formula, symmetry, system, theory, remark, result, measured
ScGa3Al2, Cmmm, -, DFT (r2SCAN), -, shear modulus 32.9 GPa; Young's modulus E 87.0 GPa; Poisson's ratio 0.32; theoretical density 5.07 g/cc; bulk modulus −V(∂P/∂V) 82.0 GPa; universal anisotropy index (5G_V/G_R + K_V/K_R − 6) 0.26, -
LaPtSn, P31m, "neutral La vacancy, 27-atom cell", DFT (r2SCAN), -, average displacement of first-nearest-neighbor atoms away from the defect site -0.005 Å; largest displacement of a host atom 0.150 Å, -
FeThBr6, C2/c, -, r2SCAN+U+rVV10, -, total magnetic moment per atom 0.00 μ_B/atom, -
CaAg, Pm-3m, -, DFT (r2SCAN), -, heat of formation -0.28 eV atom⁻¹, CaAg (Cmcm): formation enthalpy = -56 kJ/mol (by solution calorimetry)
ZnScInSe3, Cmcm, -, r2SCAN+rVV10, -, shear modulus 18.7 GPa; Young's modulus E 47.6 GPa; Poisson's ratio 0.28; theoretical density 5.31 g/cc; bulk modulus −V(∂P/∂V) 33.7 GPa; universal anisotropy index (5G_V/G_R + K_V/K_R − 6) 3.2, -
HfSiO4, I41/amd, P on Si's site next to P on Si's site, PBE0, -, binding energy (positive if bound) for (P_Si–P_Si)^{2+} from P_Si^{1+} + P_Si^{1+} -0.26 eV; binding energy (positive if bound) for (P_Si–P_Si)^{0} from P_Si^{1-} + P_Si^{1+} 0.27 eV; binding energy (positive if bound) for (P_Si–P_Si)^{2-} from P_Si^{1-} + P_Si^{1-} -0.34 eV, -
HoAl3, R-3m, -, DFT (r2SCAN), -, incompressibility 80 GPa, -
ScTaB3, Cmcm, -, DFT (r2SCAN), -, volume-normalized absorption cross section of a small nanosphere in water (400–700 nm) 13 μm²/μm³; volume-normalized absorption cross section of a small nanosphere in water (700–1350 nm) 7.7 μm²/μm³, -
CsBiHgTe3, Cmcm, -, hybrid DFT (HSE06), -, calculated E_g^dir 1.15 eV, -
K2Cd2OSe2, C2/m, at 300 K, r2SCAN+rVV10, -, median free path of the heat carriers 21 nm; median phonon group velocity (heat-carrying modes) 1.6 km s⁻¹; median lifetime of the phonons responsible for heat conduction 9.9 ps, -
LiBaBS3, P2_1/c, negative charge carriers (e⁻), HSE06 with spin–orbit coupling, -, "S (600 K, doping 1e+18 cm⁻³) -548 μV K⁻¹; S (600 K, doping 1e+19 cm⁻³) -351 μV K⁻¹; S (600 K, doping 1e+20 cm⁻³) -167 μV K⁻¹; S (600 K, doping 1e+21 cm⁻³) -61 μV K⁻¹", -
anatase TiO2, I4_1/amd, +1.5% shear strain between [001] and [110], hybrid DFT (HSE06), doubtful, harmonic average of the effective mass of holes over crystal directions 1.414 m_e, "unstrained TiO2 (anatase, I41/amd): hole mass = 0.8 m_e"
Li4Pb3O8, R-3m, -, hybrid DFT (HSE06), -, calculated band gap 2.37 eV, -
hexagonal La2O3, -, "Sn hopping between interstitial positions, q=+4", hybrid DFT (HSE06), -, migration energy barrier E_m parallel to the (0 0 1) plane 1.35 eV, -
Li3La2PuSe6, C2/m, -, r2SCAN+rVV10, -, c-axis hole effective mass 22 m_e; hole effective mass perpendicular to the bc plane 47 m_e, -
Fe5Ga, C2/m, no spin, r2SCAN+rVV10, -, electronic density of states near the Fermi level (within about 0.2 eV) 1.411 states/eV per atom, -